At the r²SCAN+rVV10 level, ZnNiTe [R3m] shows a modulus of rigidity of 20.6 GPa, an E of 53.8 GPa, a Poisson's ratio ν of 0.31, a D_calc of 7.18 g/cm3, a bulk modulus of 38.7 GPa and an A_U of 3.5.
At the r²SCAN with spin–orbit coupling level, hole transport in γ-Li2BeSiO4 shows a Seebeck coefficient at 300 K and a carrier concentration of 1e+18 cm⁻³ of 620 μV/K, a Seebeck coefficient at 300 K and a carrier concentration of 1e+19 cm⁻³ of 423 μV/K, a Seebeck coefficient at 300 K and a carrier concentration of 1e+20 cm⁻³ of 235 μV/K and a Seebeck coefficient at 300 K and a carrier concentration of 1e+21 cm⁻³ of 116 μV/K.
At the r2SCAN level, VCrCo2Si2 (vanadium chromium cobalt silicide) [No. 26] shows a modulus of rigidity of 126 GPa and an E of 305 GPa.
According to SCAN, NiN [F-43m] has an electronic DOS in a window of about ±0.2 eV centered on the Fermi energy of 0.868 states/eV per atom and an average Fermi velocity of 5.121 10⁵ m/s.
According to WC, YAgTe2 (yttrium silver telluride) [No. 164] has a computed smallest direct gap of 1.083 eV.
At the r2SCAN level, YAcO2Se [P4mm] (at 600 K) shows a cubic force at classical thermal amplitudes (% of harmonic) of 20, a percent 4-phonon contribution to τ⁻¹ of heat-carrying phonons of 9 and a percentage of κ_lat carried by phonon coherences of 2.
According to r2SCAN, MnPt3 [P63/mmc] has a d ln μ/d ln V of the magnetic moment μ of 0.54 and a bulk modulus of 218 GPa.
According to r2SCAN, Hg2GeO4 [No. 70] has a D_calc of 8.602 g/cm3, a nearest-neighbor distance averaged over all atoms of 1.846 angstrom, an a-axis lattice constant of 6.687 angstrom, a unit cell dimension b of 10.81 angstrom, a unit-cell edge length c of 11.49 angstrom and an average distance from the Hg site to its 6 nearest neighbors of 2.497 angstrom. Experimentally, Hg2GeO4 (Fddd) has a = 6.603, b = 10.596, c = 11.485 Å (diffraction, on the paper's own axes).
At the HSE06 level, Be5Sb2SiTe4 [No. 115] shows a computed band gap of 1.71 eV.
According to r2SCAN, Ta2Si [I4/mcm] has a T_c (μ* = 0.10) of 0.65 K and a T_c (μ* = 0.16) of 0.00 K.
At the r²SCAN+D4 level, D022 VPt3 [No. 139] (remark: in its own antiferromagnetic order) shows a total magnetic moment per atom of 0.00 μB per atom. Experimentally, it has a saturation moment per atom of 0.025 μB (4.2 K, high-field magnetization to 150 kOe).
According to r2SCAN, Sc5Mg2 intermetallic [No. 139] has a Sc 3d projected DOS at the Fermi level (states/eV per Sc atom) of 0.49.
At the r2SCAN level, Sc3Ti5N8 [R-3m] shows a total magnetic moment per atom of 0.00 μB per atom.
At the DD-RSH-CAM level, HgPbZnCdS4 [No. 8] shows a computed smallest direct gap of 2.523 eV.
According to LDA, a free-standing 2D crystal of PdSe6I2 [No. 2] (1 monolayer) has a surface EA of 4.45 eV.
According to r2SCAN, Ca3Ga3SbSi2O14 [No. 150] has a mean Bader charge on calcium atoms of 1.67 e, a mean Bader charge on gallium atoms of 1.98 e, a mean Bader charge on antimony atoms of 3.09 e, a mean Bader charge on silicon atoms of 3.30 e and a mean Bader charge on oxygen atoms of -1.47 e.